First-principles data

* Sr3CuTa2O9 (space group C2/m): r²SCAN electron mass (along b) 3.4 m_e, electron mass (at 24° from [10−1]) 3.8 m_e, electron mass (at 5° from [101]) 14 m_e
* orthorhombic Ca1 Ga1 Pd1 Sr1 (space group No. 38): r²SCAN states at the Fermi level per eV per atom of its element (Sr 4d) 0.51, states at the Fermi level per eV per atom of its element (Ca 3d) 0.39, states at the Fermi level per eV per atom of its element (Pd 4d) 0.18, states at the Fermi level per eV per atom of its element (Ga 4s) 0.041, states at the Fermi level per eV per atom of its element (Ga 4p) 0.74
* rutile MgF2 (space group P42/mnm), interstitial Li, in the growth that favours it most: r2SCAN with HSE06 band edges (remark: further charges may be stable) formation energy with Fermi level in mid gap -1.36 eV
* Ru3Rh2Pt (space group P3m1): vdW-DF-C09 calculated band gap 0.00 eV
* tetragonal N3 Zr4 (space group No. 139): PBEsol volume 13.5 Å³/atom
* trigonal Al3 Mn1 P1 S4 (space group No. 156): r2SCAN+rVV10 formation energy -1.02 eV/atom
* monoclinic C₁₀H₁₆I₂N₂O₂ (space group No. 14): r2SCAN+rVV10 energy above hull 116 meV/atom, cohesive energy 4.46 eV/atom, density 2.21 g/cm³, formation energy with spin-orbit coupling -0.310 eV/atom
* cubic Cu1 In1 Ni1 Y1 (space group No. 216): r²SCAN states at the Fermi level 0.64 per eV per atom
* monoclinic Ba1 Br4 Cs1 Li1 (space group No. 11): r2SCAN+rVV10 shifted to the HSE06 gap refractive index at long wavelengths 1.75, electronic permittivity 3.06, refractive index at 589 nm 1.78, birefringence at long wavelengths 0.026, birefringence at 589 nm 0.027, Abbe number 36
* monoclinic Cl4 Eu1 Y1 (space group No. 15): r2SCAN+rVV10 volume 24.8 Å³/atom
* ilmenite-type NiMnO₃ (011̄2), O termination above O and Ni: r2SCAN+U filled surface states above valence top 0.29 eV, empty surface states below conduction bottom 0.41 eV, tensile surface stress averaged over directions 0.3 N/m
* tetragonal Nb1 Pd5 V4 (space group No. 123): PET-OMat-S (machine-learned potential) formation energy -0.20 eV/atom
* rhombohedral Au2 Ba3 In7 (space group No. 166): r²SCAN formation energy -0.55 eV/atom
* TlLa2NbW2O12 (space group C2/c): r²SCAN density 6.95 g/cm³, energy above competing phases 39 meV/atom, cohesive energy 6.52 eV/atom
* Cu2AsPO7 (space group Cm): r²SCAN bulk modulus 98 GPa
* FeAl3 (space group P42/mnm), (101) surface, ending in half a plane of Al over Al and Al, from the bulk band edges: r²SCAN surface ionization energy 4.18 eV
* hexagonal Al1 Se1 (space group No. 194): Boltzmann equation in r2SCAN+rVV10 share of the lattice thermal conductivity that is tunnelling between modes at 300 K by the Boltzmann equation in r2SCAN 0.14 %, ratio of the best direction's lattice thermal conductivity to the worst's at 300 K by the Boltzmann equation in r2SCAN 17.52, lattice thermal conductivity in its worst direction at 300 K by the Boltzmann equation in r2SCAN 2.00 W/(m K), mean width of the phonons, as a share of their frequency, at 300 K by the Boltzmann equation in r2SCAN 0.63 %, mean lattice thermal conductivity at 300 K by the Boltzmann equation in r2SCAN 24.09 W/(m K)
* hexagonal Ac1 Cl3 (space group No. 176), substitutional strontium impurity at the actinium site (SrAc): r2SCAN+rVV10 with HSE06 band edges (remark: further charges may be stable) zero phonon line (electron capture at charge 0) 4.96 eV, relaxation energy (electron capture at charge 0) 1.74 eV, mean phonon energy (electron capture at charge 0) 25 meV, lower bound on the Huang Rhys factor (electron capture at charge 0) 69.7, classical barrier to nonradiative capture (electron capture at charge 0) 1.49 eV, emission peak if radiative (electron capture at charge 0) 3.22 eV
* orthorhombic As1 Mg1 P1 Si1 (space group No. 24): r²SCAN field gradient Vzz (As) -16.6 ×10²¹ V/m², field gradient's asymmetry (As) 0.90, quadrupole coupling size (As) 125 MHz, highest NQR line (As) 70.4 MHz, field gradient Vzz (P) -7.03 ×10²¹ V/m², field gradient's asymmetry (P) 0.86
* tetragonal Cd1 O4 V2 (space group No. 88): r2SCAN+U volume 11.8 Å³/atom [experiment: Cd1 O4 V2 (Fd-3m): volume = 11.74 Å³/atom (diffraction)]
* tetragonal Co3 Ni4 W1 (space group No. 139): r²SCAN volume 11.2 Å³/atom
* zinc-blende AlP (space group F-43m), -2.4% biaxial strain in the (111) plane: HSE06 calculated smallest direct gap 4.218 eV [experiment: unstrained AlP (F-43m): smallest direct gap = 3.55 eV (300 K)]
* Ir6NiGa5, (001) film, about 13 Å thick ({110} on the underlying cubic axes), with Cd for the outermost Ga: r²SCAN magnetic moment 0.16 μB/atom
* rhombohedral Bi2 Hf1 Mg1 O6 (space group No. 146): r²SCAN (remark: signs depend on the cell's orientation) piezoelectric strain coefficient (d11) -10.5 pC/N, piezoelectric strain coefficient (d14) 22.6 pC/N, piezoelectric strain coefficient (d15) 174 pC/N, piezoelectric strain coefficient (d22) 67.5 pC/N, piezoelectric strain coefficient (d31) 8.5 pC/N, piezoelectric strain coefficient (d33) 16.0 pC/N
* monoclinic O6 Sb1 Sc1 Sr2 (space group No. 12): GW (G0W0@HSE06) calculated smallest direct gap 6.832 eV
* orthorhombic Ba1 F5 Ga1 (space group No. 19), substitutional zinc impurity at the gallium site (ZnGa): HSE06 (remark: further charges may be stable) transition level above valence band (0/-1) 1.86 eV, transition level below conduction band (0/-1) 6.68 eV
* orthorhombic Ag1 In1 S4 Sb1 (space group No. 74): r²SCAN shear modulus 18.0 GPa, Young's modulus 49.5 GPa, Poisson ratio 0.38, density 4.83 g/cm³, hydrostatic bulk modulus 66.9 GPa, universal anisotropy index 1.1
* orthorhombic Ba7 O2 Tl3 (space group No. 65): r2SCAN+rVV10, with independent particles film's extinction coefficient k at 248 nm 1.65, film's refractive index n at 248 nm 1.08
* tetragonal Sb2 Sc1 Y1 (space group No. 123): r2SCAN+rVV10 resistivity times mean free path along worst axis 73.9 ×10⁻¹⁶ Ω m²
* monoclinic Ba1 Hf4 Se12 Y2 (space group No. 12), no spin: r2SCAN+rVV10 volume 28.8 Å³/atom
* HoNiB4 (space group I4/mmm), (111) surface, ending in 3 B over 4 B: r²SCAN outer atoms move out from slab middle (B) -0.17 Å
* orthorhombic Ac1 Cu2 Ga1 S4 (space group No. 23): r²SCAN formation energy -1.16 eV/atom